Computed values

Calculations on claudetite (As2O3) (P21/c) with r2SCAN+rVV10 yield a bulk modulus of 22 GPa. Experiment gives it a bulk modulus of 21 GPa (synchrotron powder diffraction in helium to 30 GPa).